When BaNb7O9 (P4/mmm, 17 atoms per cell, X-ray diffraction) is measured, the unit cell volume is 218.7 Å³.

Researchers measured EuBN2 (R-3c, hexagonal axes, 72 atoms per cell, 293 K, diffraction) and found that its unit cell volume is 840 Å³.

Researchers measured ZrPbO3 (Amm2, 10 atoms per cell, diffraction) and found that its unit cell volume is 143.6 Å³.

When ZrVGe (I4/mmm, 12 atoms per cell, powder X-ray diffraction) is measured, the unit cell volume is 204.2 Å³.

Researchers measured U (γ, A2, Im-3m, 2 atoms per cell, high-temperature phase) and found that its unit cell volume is 43.76 Å³.

When CrGeTe3 (R-3, hexagonal axes, Z = 6, 270 K, diffraction) is measured, the unit cell volume is 820.8 Å³.

When AgGaO2 (Pna21, Z = 4, synchrotron powder XRD) is measured, the unit cell volume is 217.4 Å³.

Researchers measured CuH14C6O8 (P21/c, Z = 2, 292 K, diffraction) and found that its unit cell volume is 505.4 Å³.

When Cr3Ga (Cr3Si type, Pm-3n, Z = 2) is measured, the unit cell volume is 99.9 Å³.

Researchers measured Er2B2Cl2O5 (Pbam, Z = 4, diffraction) and found that its unit cell volume is 785.6 Å³.

When CaTiO3 (Pnma, 20 atoms per cell, powder XRD) is measured, the unit cell volume is 223.7 Å³.

Researchers measured PuCo2 (MgCu2 type, Fd-3m, Z = 8) and found that its unit cell volume is 352 Å³.